DFT results

Crystal; Space group; System; Theory; Remark; Result; expt.
Ca6N2Se3; R-3c, no. 167; T/K = 300; r2SCAN; -; "third-order anharmonic force in classically sampled thermal configurations as a percent of the harmonic force 15; Γ_4ph as a percentage of Γ_total for heat-carrying phonons 9; Wigner coherence term as a percentage of total κL 13"; -
O5Sc2Se2Ti2; I4/mmm, no. 139; -; r2SCAN; -; ΔHf -2.9 eV atom⁻¹; -
ordered Hf0.5Zr0.5O2; I-4m2, no. 119; biaxial ε∥ = +1.5%, (001) plane; PET-MAD-S 1.6 (machine-learned potential); -; "E(ε) − E(0) 5.348 meV/atom; average in-plane normal stress (+ tensile, − compressive) 4.024 GPa"; -
CsTlTeSe2; C2/m; (010) surface, 8.1 Å film; HSE06; -; theoretical Eg 0.6 eV; -
Ca2LaS3; Immm, no. 71; -; r2SCAN; -; "reflectivity for light of wavelength 450 nm 9 %; reflectivity for light of wavelength 550 nm 7 %; reflectivity for light of wavelength 633 nm 11 %; reflectivity for light of wavelength 650 nm 11 %"; -
Ba2Sb2Sr; P-3m1, no. 164; -; r2SCAN; -; theoretical Eg 0.6 eV; -
InSe3; P1; at 300 K; r2SCAN+rVV10; -; "cutoff frequency for 50% of the phonon heat transport in 100 nm grains 30 cm-1; cutoff frequency for 90% of the phonon heat transport in 100 nm grains 79 cm-1"; -
CaCoSi3; I4mm, no. 107; -; r2SCAN; -; "σ_abs/V for a small spherical nanoparticle in water at λ = 400–700 nm 15 μm²/μm³; σ_abs/V for a small spherical nanoparticle in water at λ = 700–1350 nm 5.3 μm²/μm³"; -
interfacial tin impurity on silicon lattice sites, CoSi2(110) on Si(110); -; 1.59 × 10¹⁴ atoms per square centimeter; HSE06; "an idealized interface; the same calculation in r2SCAN failed its lab check"; "electron Schottky barrier height 0.41 eV; φB,p 0.74 eV"; -
Ca2Cu3GaAl4; P-4m2; -; r2SCAN; -; "calcium electric field gradient (Vzz) 1.31 ×10²¹ V/m²; asymmetry parameter of the electric field gradient at Ca 0.46; magnitude of CQ(Ca) 1.29 MHz; highest zero-field quadrupole resonance frequency of the Ca nuclei 0.270 MHz; gallium electric field gradient (Vzz) -3.67 ×10²¹ V/m²; asymmetry parameter of the electric field gradient at Ga 0.00"; -
B-type gadolinium oxide; -; -; r2SCAN; -; incompressibility 146 GPa; bulk modulus = 114 GPa (powder, sonic resonance)
antiferroelectric sodium cyanide; Pmmn, no. 59; -; r2SCAN; -; "elastic modulus c44 5.7 GPa; elastic modulus c55 16.3 GPa; elastic modulus c66 10.6 GPa"; -
Cl6HoInSr; P-31c, no. 163; -; r2SCAN+rVV10; -; "hole effective mass in the ab plane 1.1 mₑ; mh* along c 0.98 mₑ"; -
CdO7P2Sr; P2_1/c, no. 14; -; r2SCAN; -; "Cd 4d electron count per atom (filled states) 9.9; VBM-referenced center of mass of the occupied Cd 4d partial DOS -6.03 eV; P 3p electron count per atom (filled states) 1.1; VBM-referenced center of mass of the occupied P 3p partial DOS -5.04 eV; O 2p electron count per atom (filled states) 5.1; VBM-referenced center of mass of the occupied O 2p partial DOS -2.66 eV"; -
Y3PdTe2; C2/m; -; r2SCAN+rVV10; -; theoretical Eg 0.0 eV; -
Fe2Pt5Zn; I4/mmm, no. 139; collinear AFM, moments changing sign from one (001) plane to the next; r2SCAN; -; "DOS within ~0.4 eV of EF 0.629 states/eV per atom; maximum local spin moment 3.327 μB; energy relative to the ferromagnetically initialized state -1.03 meV per Fe atom"; -
F2In; C2/m, no. 12; -; r2SCAN; -; mass-specific isochoric heat capacity at 298 K 0.435 J/(g K); -
Ba3Y2MoO9; C2/c; -; r2SCAN; -; "pressure derivative of the band gap -0.4 meV/GPa; theoretical volumetric deformation potential of the energy gap 0.05 eV; theoretical slope of the minimum direct gap vs. ln(V/V0) -0.55 eV; hydrostatic bulk modulus 126 GPa"; -
Co2Zr13; P-1, no. 2; -; r2SCAN; -; "dNN(Zr–Co) 2.51 Å; shortest Zr–Zr distance 2.99 Å"; -
Sr2SiO3Cl2; I4/m; -; r2SCAN; -; "modulus of rigidity (G) 25.8 GPa; Young's modulus of elasticity 68.1 GPa; Poisson's coefficient ν 0.32; D_calc 3.58 g/cm³; hydrostatic bulk modulus 61.7 GPa; universal anisotropy 0.81"; -
Nb2O10Sr5; P1, no. 1; O interstitial (O_i); r2SCAN+rVV10; -; "binding energy for single-O insertion -0.09 eV; relaxation volume of one O interstitial 14.9 Å^3; M_tot(host cell + one O atom) − M_tot(host cell) 0.00 μB"; -
orthorhombic perovskite sodium manganese trifluoride; -; -; r2SCAN+U; in its own antiferromagnetic order; total magnetic moment per atom 0.0 μ_B/atom; -
AgInY2; P4/mmm, no. 123; -; r2SCAN; -; "elastic modulus c11 94.0 GPa; elastic modulus c12 48.8 GPa; elastic modulus c13 54.8 GPa; elastic modulus c33 101 GPa; elastic modulus c44 42.6 GPa; elastic modulus c66 39.8 GPa"; -
Bi2Cs3Tl; Ibam, no. 72; -; r2SCAN+rVV10; -; "E_above_hull 36 meV/atom; cohesive energy per atom 2.08 eV atom⁻¹; D_calc 5.76 g/cm³; formation energy per atom including spin-orbit coupling -0.472 eV atom⁻¹"; -
(100)-oriented In8Mg surface; I4/mmm, no. 139; top layer 3 In, then MgIn2; r2SCAN; -; change in distance of the outermost In atoms from the slab midplane on relaxation -0.07 Å; -
SiTaZr; I4/mmm, no. 139; -; HSE12; -; lowest optical-branch frequency at the BZ center (negative for an imaginary mode) 141.3 cm-1; -
aluminum nitride/gallium nitride heterojunction (substrate: Al0.5Ga0.5N(0001)); -; -; HSE06+SOC; -; "band offset CBM(GaN) − CBM(AlN) -1.377 eV; theoretical bandgap of AlN 5.356 eV; theoretical bandgap of GaN 3.288 eV"; the interface of GaN with AlN: conduction band offset = 2.05 eV (in size, along [0001])
a-WO3; -; S substitutional on O (S_O), average over sites; r2SCAN; "the same calculation in HSE06 failed its lab check; a learned potential made the glass"; "(2+/+) level relative to the valence band maximum 2.06 eV; (+/0) level relative to the valence band maximum 1.06 eV; (0/-) level relative to the valence band maximum 2.62 eV; (2+/0) level relative to the valence band maximum 1.56 eV"; -
CrO6PmW; P-31c, no. 163; -; r2SCAN+U; 4f levels left out; "E_above_hull 18 meV/atom; D_calc 6.89 g/cm³; net non-4f magnetic moment 3 μB per formula unit"; -
amorphous germanium-antimony-selenium-sulfur (30 at.% Ge, 21 at.% Sb, 26 at.% Se and 23 at.% S); -; -; r2SCAN+rVV10; "a learned potential made the glass; its conductivities tend to be high"; "Cahill–Pohl κ_min at room temperature 0.34 W/(m K); high-temperature limit of the Cahill-Pohl minimum thermal conductivity 0.35 W/(m K); compressional wave velocity 2.72 km s⁻¹; shear wave velocity 1.52 km s⁻¹"; -
(H3O)SbF6; I213; -; r2SCAN+rVV10; -; incompressibility 26 GPa; -
BiS3Sb3Te3; Cm, no. 8; -; r2SCAN+rVV10; -; "bismuth electric field gradient (Vzz) 4.24 ×10²¹ V/m²; asymmetry parameter of the electric field gradient at Bi 0.35; magnitude of CQ(Bi) 43.3 MHz; highest zero-field quadrupole resonance frequency of the Bi nuclei 7.14 MHz"; -